First-principles data

As3 Ti4 (I4̄3d) was studied in PBEsol, quasi-harmonic to first order, at constant pressure, with the electrons' part, if any, where its constant-pressure heat capacity at room temperature calculated with PBEsol equals 167.3 J/(mol K).
In the lab, ScBO3 (R-3c) shows a linear thermal expansion coefficient of 9.72 10⁻⁶/K (calcite type, along c, 298 K). calcite-type scandium borate (ScBO3) (R3̄c) was studied in PBEsol, where its wavenumber of the lowest-lying optical phonon at the Brillouin zone centre (negative if imaginary) equals 175.2 cm^-1, its mean linear expansion coefficient α at room temperature equals 4.694 ppm/K, its average Grüneisen parameter at room temperature equals 0.880, its heat capacity C_p at room temperature equals 80.00 J/(mol K) and its entropy S at T = 298.15 K equals 69.30 J/(mol K).
Within harmonic phonons (r2SCAN+U, with PBEsol+U's Born charges), Cr1 Li2 O3 (C2/c) is found to have a r²SCAN+U mean phonon frequency ⟨ω⟩ of 417 cm^-1, a phonon ω_max (r2SCAN+U) of 880 cm^-1, a r2SCAN+U ZPE of 77.5 meV atom⁻¹ and a C_V at 298 K (harmonic, r²SCAN+U) of 106.8 J/(mol K).
Ga1 In1 Sr1 Te4 (I222) (element: Sr) was studied in r2SCAN, harmonic, where its zero-point energy (r2SCAN) equals 19.4 meV atom⁻¹, its r2SCAN vibrational entropy at 298 K equals 324.8 J/(mol K), its C_V(298 K) from r2SCAN harmonic phonons equals 170.1 J/(mol K) and its mean vibration frequency of strontium atoms with the r²SCAN meta-GGA equals 76 cm^-1.
In the lab, SiSe2 (phase not stated) shows a standard entropy of 94.2 J/(mol K) (298 K). Within PBEsol, silicon diselenide (SiSe2) (P4₁2₁2) is found to have a wavenumber of the lowest-lying optical phonon at the Brillouin zone centre (negative if imaginary) of 38.23 cm^-1, a mean linear expansion coefficient α at room temperature of 16.98 ppm/K, an average Grüneisen parameter at room temperature of 0.746, a heat capacity C_p at room temperature of 67.86 J/(mol K) and an entropy S at T = 298.15 K of 102.81 J/(mol K).
Na1 S2 Sc1 (R3̄m) was studied in PBEsol, where its entropy S at T = 298.15 K equals 109.80 J/(mol K).
Within PBEsol, Ga1 N3 Sc1 Y1 (P3m1) is found to have an entropy S at T = 298.15 K of 119.28 J/(mol K), a mean electronic dielectric constant ε_∞ of 9.815 and a static refractive index n(0) averaged over directions of 3.133.
Within PET-OMAD-S (machine-learned potential), HgBeS2 (R3m) is found to have an entropy S at T = 298.15 K of 119.40 J/(mol K).
lithium aluminum disulfide (LiAlS2) (I4̄2d) was studied in r2SCAN, harmonic, at constant volume, where its C_V(298 K) from r2SCAN harmonic phonons equals 83.2 J/(mol K).
Within a learned potential, harmonic, at constant volume, on a structure that the potential relaxed and DFT didn't, Co2NiBe2Si (Cmcm) (element: Ni) is found to have a MLIP harmonic C_V(298 K) of 120.0 J/(mol K).
O15 Te3 W2 (R3̄c) (element: Te) was studied in a learned potential, harmonic, at constant volume, on a structure that the potential relaxed and DFT didn't, where its MLIP harmonic C_V(298 K) equals 352 J/(mol K).
Within PET-OMat, harmonic, on a structure that the potential relaxed and DFT didn't, Co3OF4 (Imm2) is found to have an upper-to-lower edge frequency ratio of the lowest phonon band gap (machine-learning potential, 1 if no gap) of 1.02, a zero-point vibrational energy (ZPVE) from a machine-learning interatomic potential of 49.4 meV atom⁻¹ and a S_vib (298 K, MLIP) of 193.6 J/(mol K).
Within PET-OMat, quasi-harmonic to first order, at constant pressure, on a structure that the potential relaxed and DFT didn't, C3 Tb2 W2 (C2/m) is found to have a C_p at room temperature (MLIP) of 141.4 J/(mol K).
Within PBEsol, K4HgP2 (R-3m) is found to have an entropy S at T = 298.15 K of 303.31 J/(mol K).
Within PET-OMAD-S (machine-learned potential), Al1 Ga3 P4 (R3m) is found to have an entropy S at T = 298.15 K of 203.60 J/(mol K).
In experiments on AlN (P63mc) at ambient pressure, the linear thermal expansion coefficient is 5.7 10⁻⁶/K (approximate design value), the linear thermal expansion coefficient is 4.2 10⁻⁶/K (along c, 293 to 1073 K) and the heat capacity is 30.6 J/(mol K) (ceramic). In experiments on AlN (hexagonal, P63mc) at ambient pressure, the linear thermal expansion coefficient is 5.27 10⁻⁶/K (in the basal plane, 293 to 1073 K). wurtzite AlN (P63mc) (at 20 GPa) was studied in PET-OMAD-S (machine-learned potential), where its wavenumber of the lowest-lying optical phonon at the Brillouin zone centre (negative if imaginary) equals 215.8 cm^-1, its mean linear expansion coefficient α at room temperature equals 1.306 ppm/K, its α_⊥c(300 K) equals 2.058 ppm/K, its c-axis coefficient of thermal expansion (CTE) at room temperature equals -0.200 ppm/K, its average Grüneisen parameter at room temperature equals 0.434 and its heat capacity C_p at room temperature equals 28.32 J/(mol K).
Within r2SCAN+rVV10, harmonic, at constant volume, Ni1 Ru1 Sb2 (P2₁/m) (element: Sb) is found to have a C_V(298 K) from r2SCAN harmonic phonons of 94.8 J/(mol K).
Within PET-OMAD-S (machine-learned potential), Ag1 Al3 (Pm3̄m) is found to have a wavenumber of the lowest-lying optical phonon at the Brillouin zone centre (negative if imaginary) of 114.0 cm^-1, a mean linear expansion coefficient α at room temperature of 19.13 ppm/K, an average Grüneisen parameter at room temperature of 2.188, a heat capacity C_p at room temperature of 97.36 J/(mol K) and an entropy S at T = 298.15 K of 137.60 J/(mol K).
Within PBEsol, AlB2-type scandium diboride (ScB2) is found to have an entropy S at T = 298.15 K of 33.39 J/(mol K).
When InSb (F-43m) is measured, the linear thermal expansion coefficient is 5.04 10⁻⁶/K (300 K, handbook value), the Grüneisen parameter is 0.5 (298 K), the heat capacity is 49.6 J/(mol K) (300 K, listed as cv) and the standard entropy is 86.2 J/(mol K) (298.15 K, evaluated compilation). Within PET-OMAD-S (machine-learned potential), zinc-blende InSb (F-43m) is found to have a mean linear expansion coefficient α at room temperature of 0.057 ppm/K, an average Grüneisen parameter at room temperature of 0.007, a heat capacity C_p at room temperature of 48.34 J/(mol K) and an entropy S at T = 298.15 K of 87.66 J/(mol K).
Within a learned potential, harmonic, at constant volume, on a structure that the potential relaxed and DFT didn't, ScTi3N4 (I4/mmm) is found to have a MLIP harmonic C_V(298 K) of 144.0 J/(mol K).
When CoB (Pnma) is measured, the heat capacity is 34.6 J/(mol K) (B27, 298 K) and the standard entropy is 30.6 J/(mol K) (298 K). cobalt monoboride (CoB) (Pnma) was studied in PBEsol, where its wavenumber of the lowest-lying optical phonon at the Brillouin zone centre (negative if imaginary) equals 208.2 cm^-1, its mean linear expansion coefficient α at room temperature equals 6.944 ppm/K, its average Grüneisen parameter at room temperature equals 1.742, its heat capacity C_p at room temperature equals 36.20 J/(mol K) and its entropy S at T = 298.15 K equals 29.62 J/(mol K).
β″-MgAl₃ was studied in PET-OMAD, quasi-harmonic to first order, at constant pressure (on a structure that the potential relaxed and DFT didn't), where its C_p at room temperature (MLIP) equals 99.2 J/(mol K).
Within PBE, S1 Se1 Sr2 (P4/mmm) is found to have a mean linear expansion coefficient α at room temperature of 15.62 ppm/K, an average Grüneisen parameter at room temperature of 1.542, a heat capacity C_p at room temperature of 98.36 J/(mol K) and an entropy S at T = 298.15 K of 154.28 J/(mol K).
Experiment gives GeTe (R3m) at ambient pressure a linear thermal expansion coefficient of 23 10⁻⁶/K (298 K) and a heat capacity of 49.8 J/(mol K) (298 K). α-germanium telluride (GeTe) (R3m) (at p = 3 GPa) was studied in PET-OMAD-S (machine-learned potential), where its wavenumber of the lowest-lying optical phonon at the Brillouin zone centre (negative if imaginary) equals 38.84 cm^-1, its mean linear expansion coefficient α at room temperature equals 12.55 ppm/K, its α_⊥c(300 K) equals 23.05 ppm/K, its c-axis coefficient of thermal expansion (CTE) at room temperature equals -8.466 ppm/K, its average Grüneisen parameter at room temperature equals 1.198 and its heat capacity C_p at room temperature equals 49.30 J/(mol K).
Measurements on Re (P63/mmc) at ambient pressure find a standard entropy of 37.3 J/(mol K) (298 K). hcp rhenium (Re) (at p = 2 GPa) was studied in PBEsol, where its entropy S at T = 298.15 K equals 36.27 J/(mol K).
B2 ScRu was studied in PET-OMAD-S (machine-learned potential), where its mean linear expansion coefficient α at room temperature equals 8.967 ppm/K, its average Grüneisen parameter at room temperature equals 1.550, its heat capacity C_p at room temperature equals 47.28 J/(mol K) and its entropy S at T = 298.15 K equals 62.30 J/(mol K).
Within PBEsol, K4 Se1 Te1 (P4/mmm) is found to have a mean linear expansion coefficient α at room temperature of 28.21 ppm/K, an average Grüneisen parameter at room temperature of 1.321, a heat capacity C_p at room temperature of 151.80 J/(mol K) and an entropy S at T = 298.15 K of 278.46 J/(mol K).
Experimentally, MnO (Fm-3m) has a heat capacity of 44.1 J/(mol K) (298 K). Within harmonic phonons (r2SCAN+U, with PBE+U's Born charges), wurtzite manganese(II) oxide (MnO) is found to have a r²SCAN+U mean phonon frequency ⟨ω⟩ of 294 cm^-1, a phonon ω_max (r2SCAN+U) of 548 cm^-1, a r2SCAN+U ZPE of 54.8 meV atom⁻¹ and a C_V at 298 K (harmonic, r²SCAN+U) of 41.0 J/(mol K).
Be1 Se2 Zn1 (P4̄m2) was studied in PET-OMAD-S (machine-learned potential), where its mean linear expansion coefficient α at room temperature equals 7.239 ppm/K, its average Grüneisen parameter at room temperature equals 0.802, its heat capacity C_p at room temperature equals 88.04 J/(mol K) and its entropy S at T = 298.15 K equals 115.20 J/(mol K).
Ag4 Sc1 (I4/m) was studied in PBEsol, where its wavenumber of the lowest-lying optical phonon at the Brillouin zone centre (negative if imaginary) equals 108.4 cm^-1, its mean linear expansion coefficient α at room temperature equals 15.18 ppm/K, its average Grüneisen parameter at room temperature equals 2.187, its heat capacity C_p at room temperature equals 124.90 J/(mol K) and its entropy S at T = 298.15 K equals 192.45 J/(mol K).
Within a learned potential, harmonic, at constant volume, on a structure that the potential relaxed and DFT didn't, K3Au3Bi2 (R-3m) is found to have a MLIP harmonic C_V(298 K) of 196.0 J/(mol K).